DFT results

* Ce4Mn4Si3Ge (I4mm): HSEsol computed band gap 0.0 eV
* AuGaO2 (R-3m): r2SCAN+rVV10 computed band gap 0.2 eV
* KIrTe2 (R-3m): evGW@r2SCAN computed band gap 1.6 eV
* La23PdO24(O2)12 (Pm): hybrid DFT (HSE06) computed band gap 1.4 eV
* CoPtPd2Si5 (P3m1), +3% uniaxial strain along [0001]: r2SCAN+SOC computed band gap 0.0 eV
* Tl4Cu3AgS4 (I-42m): hybrid DFT (HSE06) computed band gap 0.9 eV
* K2ZrCl2I4 (C2/m): DFT (r2SCAN) computed band gap 2.1 eV
* Zn2Fe3VO8 (C2/m): hybrid DFT (HSE06) computed band gap 1.8 eV
* C10H5F5Fe (P21/m): hybrid DFT (HSE06) computed band gap 4.9 eV
* Na (Im-3m), -2.25% biaxial strain in the (111) plane: r2SCAN+D3(BJ)-ATM computed band gap 0.0 eV [observed: unstrained Na (bcc, Im-3m): band gap 0 eV (a metal, no gap)]
* Mg2Ag3Cd3 (P-6m2), +0.8% uniaxial strain along [1-100]: DFT (r2SCAN) computed band gap 0.0 eV
* CsRhS2 (R-3m): hybrid DFT (HSE06) computed band gap 2.1 eV
* rock-salt aluminum nitride, at 15 GPa: hybrid DFT (HSE06) computed band gap 6.6 eV [observed: AlN (wurtzite, P63mc) at ambient pressure: band gap 6.2 eV (298 K)]
* 2H-YCuO2 (P63/mmc), -4.5% biaxial strain in the (0001) plane: DFT (LDA) computed band gap 2.6 eV [observed: unstrained YCuO2 (phase not stated): optical gap 3.5 eV]
* lanthanum scandate (I4/mcm): hybrid DFT (HSE06) computed band gap 4.7 eV [observed: LaScO3 (Pnma): band gap 6.0 eV (onset of optical conductivity)]
* Sn2Sb3O10 (C2/m): DFT-PBEsol computed band gap 0.0 eV